MgSnVF6 in P-31c, trigonal / r²SCAN+U / valence band effective density of states Nv at 300 K: 8.3e+20 cm⁻³ / E(VB) − E(VB−1) in the spin channel of the valence-band maximum: 0.00 eV / ΔE to VB top of opposite spin: 2.45 eV
Ni5RhCu2 in Immm, orthorhombic / DFT-r2SCAN / G: 89.1 GPa / Young's modulus of elasticity: 234 GPa / Poisson's ratio (μ): 0.31 / ρ_calc: 9.67 g/cm^3 / bulk modulus B: 207 GPa / universal anisotropy: 1.1
Co6TiSi4 in P-6m2 / WC / D(E) averaged from about 0.4 eV below to about 0.4 eV above EF: 0.750 states/eV per atom
MoO3 in Cmcm, O 1s core level, reference: IrO2, in space group 136 / DFT-r2SCAN / binding energy relative to the valence band maximum: 528.40 eV / core-level shift (CLS): -1.60 eV / initial-state CLS: -2.38 eV / relaxation contribution to the binding energy shift: 0.78 eV
TlAlO2 in R32, rhombohedral / DFT-r2SCAN / electron band mass: 0.61 m₀
ZrNiRhIr in Pmmm, orthorhombic / DFT-r2SCAN / volume magnetization μ0M: 0.12 T / spin polarisation P(EF): 23 %
K2MgPu2Se6 in C2/m, monoclinic / r²SCAN+rVV10 / theoretical minimum direct energy gap: 0.48 eV / theoretical band gap with SOC: 0.35 eV
NiMoAs2 in P6_3/mmc, hexagonal / optPBE-vdW / D(E) averaged from about 0.4 eV below to about 0.4 eV above EF: 0.475 states/eV per atom
B-terminated zirconium diboride (0001) (aluminium diboride type) covered by titanium nitride (001) / r²SCAN+rVV10 / work of separation W_sep: 2.84 J/m2 / adhesion work (no more than twice the surface energy of the metal): 2.84 J/m2 / interlayer distance at the interface: 2.31 angstrom
BaAuSe3 in P2_1/m, monoclinic / r²SCAN+rVV10 / electron occupation of the 5p subshell per barium atom: 6.0 / occupied Ba 5p band center relative to the Fermi level: -13.26 eV / electron occupation of the 5d subshell per gold atom: 9.5 / occupied Au 5d band center relative to the Fermi level: -4.42 eV / electron occupation of the 4p subshell per selenium atom: 4.7 / occupied Se 4p band center relative to the Fermi level: -3.03 eV
tungsten sulfoselenide in P-3m1, trigonal, electrons as charge carriers / r²SCAN with spin–orbit coupling (remark: The undoped crystal's own electrons and holes change the coefficient by 10 μV/K or more up to 10¹⁸ per cm³ at 900 K, and the second set's often at heavier doping and lower temperature too. Those values hang on the gap, and on giving electrons and holes the same relaxation time. r2SCAN usually makes a gap too narrow. HSE06 gives these bands a gap of 1.33 eV) / thermopower at 900 K for a doping level of 1e+18 cm⁻³: -570 μV K⁻¹ / thermopower at 900 K for a doping level of 1e+19 cm⁻³: -530 μV K⁻¹ / thermopower at 900 K for a doping level of 1e+20 cm⁻³: -337 μV K⁻¹ / thermopower at 900 K for a doping level of 1e+21 cm⁻³: -158 μV K⁻¹
LaPt2O4 in I4_1/a, tetragonal / DFT-r2SCAN / elastic constant C11: 179 GPa / elastic constant C12: 139 GPa / elastic constant C13: 134 GPa / elastic constant C33: 311 GPa / elastic constant C44: 58.8 GPa / elastic constant C66: 69.8 GPa
BiInO4 in Cmmm, orthorhombic / DFT-r2SCAN / elastic constant C44: 58.0 GPa / elastic constant C55: 77.0 GPa / elastic constant C66: 22.6 GPa
Ba2ZnHfS5 in Cmc2_1, orthorhombic, 600 K / r²SCAN+rVV10 / median group speed of heat-carrying modes in the direction of poorest heat conduction: 1.7 km s⁻¹ / κ-weighted median phonon lifetime for transport along the least conductive direction: 13 ps
FeCo5Ga2 in I4/mmm, tetragonal, (100) slab / DFT-r2SCAN / WF: 4.78 eV
orthorhombic LuFeO3 in Pnma, orthorhombic / BEEF-vdW / average volume per atom: 11.3 Å³/atom [measured: volume 10.94 Å³/atom (diffraction)]
ScCrPd4Ga2 in P4/mmm / DFT-r2SCAN / G: 44.2 GPa / Young's modulus of elasticity: 121 GPa / Poisson's ratio (μ): 0.36 / ρ_calc: 9.08 g/cm^3 / bulk modulus B: 147 GPa / universal anisotropy: 2.8
Ba3ZnO4 in R-3c, rhombohedral, holes / r²SCAN with spin–orbit coupling / thermopower at 600 K for a doping level of 1e+18 cm⁻³: 758 μV K⁻¹ / thermopower at 600 K for a doping level of 1e+19 cm⁻³: 560 μV K⁻¹ / thermopower at 600 K for a doping level of 1e+20 cm⁻³: 362 μV K⁻¹ / thermopower at 600 K for a doping level of 1e+21 cm⁻³: 173 μV K⁻¹
Sr2Cu(PO4)2 in C2/m, monoclinic / DFT-r2SCAN / average on-site force constant of Sr: 109 N/m / average on-site force constant of Cu: 238 N/m / average on-site force constant of P: 1013 N/m / average on-site force constant of O: 330 N/m
CH4LiO3P in P2_1/c, monoclinic, electrons as charge carriers / r²SCAN with spin–orbit coupling / thermopower at 600 K for a doping level of 1e+18 cm⁻³: -521 μV K⁻¹ / thermopower at 600 K for a doping level of 1e+19 cm⁻³: -325 μV K⁻¹ / thermopower at 600 K for a doping level of 1e+20 cm⁻³: -145 μV K⁻¹
SrPdAs in P6_3/mmc, hexagonal / DFT-r2SCAN / compression modulus: 71 GPa
CaMgLa4Se5S in Pm, monoclinic / DFT-r2SCAN / average distance from S to its 6 nearest neighbors: 2.937 angstrom / average distance from Se to its 6 nearest neighbors: 2.990 angstrom
Ca3Hf3WN8 in R-3m, rhombohedral / DFT-r2SCAN / non-SOC r2SCAN band gap: 0.77 eV
Fm-3m Al(111) on Fm-3m Rb2O(111) / r²SCAN+rVV10 / shortest interatomic distance across the interface: 3.88 angstrom / interface dipole Δ: 2.44 eV
L12 LuAl3, (111) slab, terminated by LuAl3 over LuAl3 / DFT-r2SCAN / WF: 4.31 eV
La2YGa6 in R-3m, rhombohedral / DFT-r2SCAN / D(E) averaged from about 0.4 eV below to about 0.4 eV above EF: 0.440 states/eV per atom / shear modulus (VRH average): 57.44 GPa / Young's modulus (Voigt–Reuss–Hill average): 137.5 GPa / mixing energy relative to LaGa2 and YGa2 in the P6/mmm structure: 11.39 meV atom⁻¹ / νH: 0.197 / speed of sound (longitudinal, polycrystalline): 4.906 km s⁻¹
hcp Al in P63/mmc / DFT-r2SCAN / percentage change in lattice constant a for a volume change of 1%: 0.33 / percentage lattice strain Δc/c at 1% volume dilatation: 0.34
Sr4PdO6 in R-3c, rhombohedral, (01-12) slab, terminated by half a layer of Sr over O / DFT-r2SCAN / E_surf: 1.30 J/m2
InGaAsP in P-4m2, tetragonal / DFT-r2SCAN / lowest Γ-point phonon frequency excluding acoustic modes (imaginary reported as negative): 52.34 cm^-1
a-Ga0.6Ti0.4O1.7 on top of gallium nitride / DFT-r2SCAN (remark: a learned potential made the glass) / density of the insulating layer: 4.125 g/cm^3 / insulator's high-frequency relative permittivity ε∞: 3.747
Ba2Ag5GaAl4 in Amm2, orthorhombic / DFT-r2SCAN / Re εr at 633 nm wavelength: -2.1 / imaginary part of the dielectric function at 633 nm: 22
Hf2Ta2CN3 in P-3m1, trigonal, (11-20) slab, 4.6 Å thick film / PET-OMat-S (machine-learned potential) / E_surf: 2.34 J/m2